ullmannite-type PdSbS (space group #198); r²SCAN; lattice vibrational entropy at 50 K 10.5 J/(mol K); lattice vibrational entropy at 100 K 34.5 J/(mol K); lattice vibrational entropy at 200 K 74.4 J/(mol K); lattice vibrational entropy at 298 K 101.7 J/(mol K); lattice vibrational entropy at 600 K 152.4 J/(mol K); lattice vibrational entropy at 1000 K 190.2 J/(mol K)
a-SiAlBBaON (23.7 at.% Si, 9.6 at.% Al, 5 at.% B, 3.3 at.% Ba, 30.4 at.% O and 28.1 at.% N); r²SCAN+rVV10 (remark: a learned potential made the glass); vibrational contribution to the entropy at 300 K 1.59 k_B per atom; ZPVE 103 meV atom⁻¹
Sc5Sn4 (space group P63/mcm); r²SCAN; energy above the ground-state hull 42 meV atom⁻¹; atomisation energy per atom 4.38 eV/atom; Fermi-level density of states 0.66 per eV per atom; band-structure Sommerfeld coefficient γ_band 13.86 mJ/(mol K²); calculated density 5.60 g/cm^3; formation energy per atom including spin-orbit coupling -0.692 eV/atom
La4CoGe2 (space group #11); r²SCAN; energy above the ground-state hull 108 meV atom⁻¹; atomisation energy per atom 4.60 eV/atom; Fermi-level density of states 0.45 per eV per atom; band-structure Sommerfeld coefficient γ_band 7.42 mJ/(mol K²); calculated density 6.60 g/cm^3
LaPt2Ga2 (space group P4/nmm); r²SCAN; energy above the ground-state hull 0.0 meV atom⁻¹; atomisation energy per atom 5.27 eV/atom; Fermi-level density of states 0.67 per eV per atom; band-structure Sommerfeld coefficient γ_band 7.90 mJ/(mol K²); calculated density 11.36 g/cm^3; formation energy per atom including spin-orbit coupling -1.057 eV/atom
ErRh2B2C (space group #139); r²SCAN; energy above the ground-state hull 15 meV atom⁻¹; Fermi-level density of states 0.33 per eV per atom; band-structure Sommerfeld coefficient γ_band 4.62 mJ/(mol K²); calculated density 9.30 g/cm^3
Ni5Ga2Sb (space group I4/mmm); r²SCAN; energy above the ground-state hull 93 meV atom⁻¹; atomisation energy per atom 4.16 eV/atom; Fermi-level density of states 0.46 per eV per atom; band-structure Sommerfeld coefficient γ_band 8.72 mJ/(mol K²); calculated density 9.37 g/cm^3; formation energy per atom including spin-orbit coupling -0.225 eV/atom
CoFe (space group #12); PBEsol+DMFT; electronic heat capacity coefficient 14.752 mJ/(mol K²)
Co3Al4 (space group #139), +1.5% biaxial strain parallel to (001), zero out-of-plane strain; PBEsol+DMFT; electronic heat capacity coefficient 49.245 mJ/(mol K²)
lithium vanadium oxyfluoride (Li2VO2F) (space group #194); harmonic phonons (r²SCAN+U, with PBEsol+U's Born charges); frequency of the most unstable phonon mode from r²SCAN+U (negative, or 0 if all modes are stable) 0 1/cm; highest r2SCAN+U phonon frequency 770 1/cm; ⟨ω_ph⟩ (r2SCAN+U) 398 1/cm; r2SCAN+U top-to-bottom frequency ratio of the first phonon gap (1 if gapless) 1; zero-point energy (r2SCAN+U) 74.1 meV atom⁻¹; r2SCAN+U vibrational entropy S_vib at 298 K 82.8 J/(mol K)
Ca2Cu6P5 (space group #139); r²SCAN; energy above the ground-state hull 1 meV atom⁻¹; atomisation energy per atom 3.97 eV/atom; Fermi-level density of states 0.17 per eV per atom; band-structure Sommerfeld coefficient γ_band 5.2 mJ/(mol K²); calculated density 5.26 g/cm^3 [experiment: Sommerfeld coefficient 5.64 mJ/(mol K²) (from 1.8 to 10 K, from the heat capacity, on a polycrystal)]
Pu2Ti2O5Te2 (space group #139); r²SCAN+rVV10; energy above the ground-state hull 34 meV atom⁻¹; atomisation energy per atom 6.12 eV/atom; Fermi-level density of states 0.09 per eV per atom; band-structure Sommerfeld coefficient γ_band 2.4 mJ/(mol K²); calculated density 7.78 g/cm^3; formation energy per atom including spin-orbit coupling -2.791 eV/atom
IrCo3Ag (space group #160); PBEsol+DMFT; electronic heat capacity coefficient 76.40 mJ/(mol K²)
Mo2Si2C (space group #194); PBEsol+DMFT; electronic heat capacity coefficient 6.040 mJ/(mol K²)
LiTa6C6F2 (space group P-4m2); r²SCAN, harmonic; first phonon band gap edge ratio from r2SCAN (upper/lower, 1 when there is no gap) 1.19; ZPVE (r²SCAN) 68.1 meV atom⁻¹; r2SCAN phonon entropy S_ph(298 K) 308 J/(mol K)
nickel niobate (NiNb2O6) (space group #60); r²SCAN+U; lattice vibrational entropy at 50 K 6.3 J/(mol K); lattice vibrational entropy at 100 K 31.5 J/(mol K); lattice vibrational entropy at 200 K 98.1 J/(mol K); lattice vibrational entropy at 298 K 158.4 J/(mol K); lattice vibrational entropy at 600 K 290.7 J/(mol K); lattice vibrational entropy at 1000 K 399.6 J/(mol K)